Computed values

L12 AuAg3 (space group Pm-3m) by PBEsol => lowest optical phonon at the zone centre (negative if imaginary) 104.0 cm⁻¹, mean linear thermal expansion coefficient at 300 K 15.79 10⁻⁶/K, mean Grüneisen parameter at 300 K 2.567, heat capacity at constant pressure at 300 K 101.48 J/(mol K), entropy at 298.15 K 169.92 J/(mol K)
V3Rh (space group Pm-3n) by PBEsol => lowest optical phonon at the zone centre (negative if imaginary) 153.7 cm⁻¹, mean linear thermal expansion coefficient at 300 K 6.744 10⁻⁶/K, mean Grüneisen parameter at 300 K 1.626, heat capacity at constant pressure at 300 K 94.36 J/(mol K), entropy at 298.15 K 107.36 J/(mol K)
ordered Cd0.5Zn0.5Te (space group P-4m2) by PBEsol => lowest optical phonon at the zone centre (negative if imaginary) 43.56 cm⁻¹, mean linear thermal expansion coefficient at 300 K 7.097 10⁻⁶/K, mean Grüneisen parameter at 300 K 0.745, heat capacity at constant pressure at 300 K 48.66 J/(mol K), entropy at 298.15 K 88.80 J/(mol K)
AlB2-type zirconium diboride (ZrB2), at 7.5 GPa by PBEsol => lowest optical phonon at the zone centre (negative if imaginary) 479.9 cm⁻¹, mean linear thermal expansion coefficient at 300 K 4.054 10⁻⁶/K, thermal expansion coefficient across the c axis at 300 K 3.477 10⁻⁶/K, thermal expansion coefficient along the c axis at 300 K 5.209 10⁻⁶/K, mean Grüneisen parameter at 300 K 1.291, heat capacity at constant pressure at 300 K 46.83 J/(mol K); vs measured: ZrB2 (AlB2 type, P6/mmm) at ambient pressure: heat capacity 48.37 J/(mol K) (298 K); ZrB2 (P6/mmm) at ambient pressure: linear thermal expansion coefficient 6.9 10⁻⁶/K (ceramic, 298 to 1273 K), linear thermal expansion coefficient 5.7 10⁻⁶/K (in the basal plane, 300 K, high-temperature X-ray powder diffraction); ZrB2 (hexagonal, P6/mmm) at ambient pressure: linear thermal expansion coefficient 5.9 10⁻⁶/K (along c, 298 to 1273 K)
Ge2Sn (space group I41/amd) by PET-OMAD-S (machine-learned potential) => lowest optical phonon at the zone centre (negative if imaginary) 51.00 cm⁻¹, mean linear thermal expansion coefficient at 300 K 4.171 10⁻⁶/K, mean Grüneisen parameter at 300 K 0.451, heat capacity at constant pressure at 300 K 70.98 J/(mol K), entropy at 298.15 K 114.72 J/(mol K)
LiTaO3 (space group P6322) by PBEsol => lowest optical phonon at the zone centre (negative if imaginary) 98.94 cm⁻¹, mean linear thermal expansion coefficient at 300 K 8.714 10⁻⁶/K, thermal expansion coefficient across the c axis at 300 K 9.233 10⁻⁶/K, thermal expansion coefficient along the c axis at 300 K 7.674 10⁻⁶/K, mean Grüneisen parameter at 300 K 1.587, heat capacity at constant pressure at 300 K 93.95 J/(mol K); vs measured: LiTaO3 (R3c): linear thermal expansion coefficient 16.2 10⁻⁶/K (single crystal, along a), linear thermal expansion coefficient 16.1 10⁻⁶/K (single crystal, in the basal plane, 298 K), linear thermal expansion coefficient 4.1 10⁻⁶/K (single crystal, along c), heat capacity 100 J/(mol K) (298 K)
pyrite-type nickel diarsenide (NiAs2) (space group Pa-3) by PBEsol => lowest optical phonon at the zone centre (negative if imaginary) 103.9 cm⁻¹, mean linear thermal expansion coefficient at 300 K 9.565 10⁻⁶/K, mean Grüneisen parameter at 300 K 1.556, heat capacity at constant pressure at 300 K 70.47 J/(mol K), entropy at 298.15 K 86.97 J/(mol K)
AgAl (space group P-6m2) by PBEsol => lowest optical phonon at the zone centre (negative if imaginary) 136.6 cm⁻¹, mean linear thermal expansion coefficient at 300 K 18.11 10⁻⁶/K, thermal expansion coefficient across the c axis at 300 K 21.34 10⁻⁶/K, thermal expansion coefficient along the c axis at 300 K 11.66 10⁻⁶/K, mean Grüneisen parameter at 300 K 2.352, heat capacity at constant pressure at 300 K 49.32 J/(mol K)